[vdW-DF-cx] α-SnSe: elastic stiffness coefficient c33 = 46.1 GPa, elastic stiffness coefficient c44 = 44.7 GPa, elastic stiffness coefficient c66 = 17.7 GPa
[perturbation theory (r2SCAN)] Zn11SiSb9As [P1], temperature: 600, bands: hse06, carriers: holes, doping: 19: ion-clamped dielectric constant passed to AMSET = 24.3
[r2SCAN meta-GGA] Sr2Al2GeO7 [P21]: ratio of bulk modulus to shear modulus = 1.93, longitudinal sound velocity = 6.42 km/s, transverse speed of sound = 3.55 km/s, average sound velocity = 3.96 km/s, Debye temperature θD = 490 K, minimum lattice thermal conductivity = 1.3 W m⁻¹ K⁻¹
[r2SCAN meta-GGA] CoB [Pnma], O_i defect: O binding energy (one added atom) = -2.97 eV, ΔV_rel(O_i) = 12.3 Å3, net spin moment change of the simulation cell after inserting one oxygen atom = 0.51 Bohr magnetons
[DFT (PBEsol)] Pt4CuAl3 [P2/m] (remark: without LO-TO splitting): highest optical phonon frequency at Γ = 345 cm-1
[r2SCAN+rVV10] Rb3PbPu3Se8 [R-3m]: ⟨q_Bader⟩(Rb) = 0.80 e, ⟨q_Bader⟩(Pb) = 0.91 e, ⟨q_Bader⟩(Pu) = 1.81 e, ⟨q_Bader⟩(Se) = -1.10 e
[RPBE] AlB2-type TaB2 [P6/mmm]: compression modulus = 294 GPa; vs observed: bulk modulus 336.3 GPa (AlB2-type hexagonal, powder, equation of state from high-pressure X-ray diffraction)
[r2SCAN+rVV10] HgZnTe2 [Pna21]: occupation n_5d per Hg atom = 10, centre of gravity of the occupied Hg 5d states with respect to the top of the valence band = -6.97 eV, occupation n_3d per Zn atom = 10, centre of gravity of the occupied Zn 3d states with respect to the top of the valence band = -7.08 eV, occupation n_5s per Te atom = 1.9, centre of gravity of the occupied Te 5s states with respect to the top of the valence band = -11.30 eV
[r2SCAN with HSE06 band edges] ZrO2 [Pca21], Ni on Zr's site, in the growth that favours it most (remark: further charges may be stable): formation energy in the -4 charge state with the Fermi level at the valence band maximum = 15.90 eV
[DD-RSH-CAM] P-Cu2MoS4, Nb_Mo defect: charge-state transition level (+/0) referenced to the VBM = 0.39 eV, charge-state transition level (+/0) under the CBM = 1.88 eV, charge-state transition level (0/−) referenced to the VBM = 0.67 eV, charge-state transition level (0/−) under the CBM = 1.60 eV
[r2SCAN+rVV10 shifted to the HSE06 gap] C10H11BrN4 [P-1]: E_onset (direct absorption, α = 1/μm) = 4.41 eV, calculated absorption onset relative to the band gap = 0.10 eV, E_onset (direct absorption, α = 10/μm) = 4.47 eV, direct optical absorption coefficient α at λ = 589 nm = 0.00 per μm, ideal solar cell efficiency η (thickness L = 0.5 μm, direct absorption) = 0.0 %
[r2SCANh] chalcopyrite BeSiAs2 [I-42d]: E_f = -0.31 eV atom⁻¹